Within r²SCAN, BaSb2O6 (space group P-31m) is found to have a highest polar longitudinal optical phonon frequency of 681 cm⁻¹.

Au2Na6O (space group Fm-3m) was studied in r²SCAN, where its imaginary dielectric function ε2 (interband only) at 3 eV equals 5.3 and its imaginary dielectric function ε2 (interband only) at 5 eV equals 2.4.

C12H12B2F4N4O (space group P21) was studied in r²SCAN+rVV10, where its distance to the convex hull equals 214 meV per atom, its cohesive energy per atom equals 5.15 eV/atom and its ρ equals 1.65 g/cc.

Within r²SCAN, TaZrSi (space group Pnma) is found to have a Re(ε) at 633 nm of 3.7 and an imaginary relative permittivity (2nk) at 633 nm of 20.

Within r²SCAN with HSE06 band edges, Cu vacancy in Tb3CuSiSe7 (space group P63) (in the growth that favours it most) (remark: further charges may be stable) is found to have an energy of defect formation with the Fermi level at the gap centre of 0.00 eV.

PtRhY3 (space group P2_1/c) was studied in r²SCAN, where its N(EF) with SOC equals 0.69 per eV per atom and its binding energy per atom relative to free atoms (SOC included) equals 5.45 eV/atom.

PtPbLi4O6 (space group C2) was studied in r²SCAN, where its Li–O nearest-neighbor distance equals 2.01 angstrom, its Pt–O nearest-neighbor distance equals 2.02 angstrom and its Pb–O nearest-neighbor distance equals 2.18 angstrom.

Li3Tl (space group Fm-3m) (at 3 GPa) was studied in r²SCAN+D3(BJ), where its mean atomic volume equals 15.9 Å³/atom. In experiments on Li3Tl (Fm-3m) at ambient pressure, the volume is 18.55 Å³/atom (diffraction).

Pd4La2CaSb3 (space group P-4m2) was studied in r²SCAN, where its Pd–Sb nearest-neighbor distance equals 2.59 angstrom, its Ca–Pd nearest-neighbor distance equals 2.80 angstrom and its La–Pd nearest-neighbor distance equals 3.35 angstrom.

SnOsNbLi (space group F-43m) was studied in N12, where its total (electronic + ionic) dielectric constant equals 43.6.

CaMgTe2Mo2O12 (space group P-4) was studied in rev-vdW-DF2, where its strong-absorption onset (α = 10 μm⁻¹) equals 3.131 eV, its reflectance at 589 nm equals 18.03 %, its RI at 589 nm equals 2.476, its k at 589 nm equals 0.000, its RI at 193 nm equals 2.400 and its k at 193 nm equals 1.337.

PdMgO3 (space group R3c) (evaluated at temperature T = 600 K) was studied in r²SCAN, where its κ_lat equals 16 W/m·K, its lattice thermal conductivity without isotope scattering equals 16 W/m·K, its lattice thermal conductivity of a polycrystal with 100 nm grains equals 9.9 W/m·K, its lattice heat diffusivity equals 4.2 mm²/s, its CV equals 3.67 MJ/(m³ K) and its specific-heat-weighted anharmonic phonon linewidth in percent of frequency equals 1.3.